According to r2SCAN+U, NpK$_2$Cl$_7$ [C2/c] has a V/N of 32 Å³ per atom.

At the r2SCAN+rVV10 level, IrBiO$_3$ [R$\bar{3}$] shows a V/N of 14 Å³ per atom.

According to HSE12s, BaCaCu4In2 [Pmm2] has a V/N of 23 Å³ per atom.

According to SevenNet-0+D3(BJ) (machine-learned potential), defect chalcopyrite HgIn2Te4 [I-4] has a V/N of 35 Å³ per atom. In the lab, HgIn2Te4 (I-4) shows a volume of 33.81 Å³/atom (diffraction).

At the DFT (r2SCAN) level, Co2Zr2TaN5 [Pc] shows a V/N of 11 Å³ per atom.

At the DFT (r2SCAN) level, MgRh4 [I4/m] shows a V/N of 14 Å³ per atom.

At the r2SCAN+U level, CuCaSrO$_3$ [Imm2] shows a V/N of 13 Å³ per atom.

According to DFT (r2SCAN), geikielite (MgTiO3) [R-3] (-1.2% uniaxial strain along [1-100]) has a V/N of 10 Å³ per atom. In the lab, unstrained MgTiO3 (R-3) shows a volume of 10.25 Å³/atom (diffraction).

According to TPSS, zinc-blende lead sulfide has a V/N of 37 Å³ per atom. Experimentally, PbS (Fm-3m) has a volume of 25.91 Å³/atom (150 K, diffraction).

According to hybrid DFT (HSE06), YBaNO [Pca2$_1$] has a V/N of 21 Å³ per atom.

According to PET-OMat-S (machine-learned potential), Co$_4$Rh$_5$Ir [Cmmm] (remark: not the ground state) has a V/N of 13 Å³ per atom.

According to r2SCAN+rVV10, Cs$_2$SiIBr$_5$ [I4mm] has a V/N of 34 Å³ per atom.

At the EDIP (force field) level, 21R-silicon carbide (P = 2 GPa) shows a V/N of 10 Å³ per atom. In experiments on SiC (P3m1) at ambient pressure, the volume is 10.34 Å³/atom (diffraction).

According to DFT (r2SCAN), Mo$_2$Sc$_2$Ge$_2$C [C2/m] has a V/N of 16 Å³ per atom.

According to PET-OMat-S (machine-learned potential), β-bismuth tetratitanate ((001) in-plane biaxial strain of +1%) has a V/N of 13 Å³ per atom. Experimentally, unstrained Bi2Ti4O11 (C2/m) has a volume of 12.24 Å³/atom (diffraction).

According to r2SCAN+SOC, MgZnLa2Al2 [Immm] has a V/N of 25 Å³ per atom.

At the DFT (r2SCAN) level, Ga$_2$ScYN$_4$ [P4mm] shows a V/N of 12 Å³ per atom.

At the TM level, Cs2SeI4 [I4/mmm] (+3% biaxial strain in the (001) plane) shows a V/N of 52 Å³ per atom.

According to r2SCAN+rVV10, Ba3PbUS6 [R-3c] has a V/N of 29 Å³ per atom.

At the DFT (PBEsol) level, WMoRu5Ag [Amm2] (+0.8% biaxial strain in the (001) plane) shows a V/N of 14 Å³ per atom.

At the r2SCAN+rVV10 level, CuIrS$_4$ [Cmmm] shows a V/N of 18 Å³ per atom.

At the GFN1-xTB (tight binding) level, Ga$_7$N$_2$P$_2$As$_3$ [R3m] ((0001) in-plane biaxial strain of +1.5%) shows a V/N of 21 Å³ per atom.

According to revPBE, disodium octaborate [P2$_1$/c] (remark: it relaxed far from the starting structure) has a V/N of 12 Å³ per atom. Measurements on Na2B8O13 (P21/c) find a volume of 10.60 Å³/atom (diffraction).

According to DFT (r2SCAN), ordered Cd$_{0.75}$Zn$_{0.25}$S [R3m] has a V/N of 24 Å³ per atom.

At the DFT (PBEsol) level, Co$_2$FeMnGe$_2$ [Pmc2$_1$] (SL with (m, n) = (1, 1)) shows a V/N of 12 Å³ per atom.

According to DFT (r2SCAN), SrO2 [Pnma] has a V/N of 15 Å³ per atom. Experiment gives SrO2 (I4/mmm) a volume of 13.76 Å³/atom (diffraction).

According to DFT (r2SCAN), Sc$_2$HfB$_6$ [P6/mmm] has a V/N of 10 Å³ per atom.

According to hybrid DFT (HSE06), HfBeCu$_2$Te$_4$ [P$\bar{4}$2m] has a V/N of 27 Å³ per atom.

At the DFT (r2SCAN) level, Zn$_3$La$_2$Ca [P4/mmm] shows a V/N of 26 Å³ per atom.

According to SevenNet-0 (machine-learned potential), Fe$_2$YLaC$_4$ [P1] (SL with (m, n) = (1, 1)) has a V/N of 13 Å³ per atom.

According to PET-OMat-S (machine-learned potential), Al$_{12}$Ti [Im$\bar{3}$] has a V/N of 17 Å³ per atom.

At the DFT (r2SCAN) level, Ca3Pd5Zn2 [P4/mbm] shows a V/N of 19 Å³ per atom.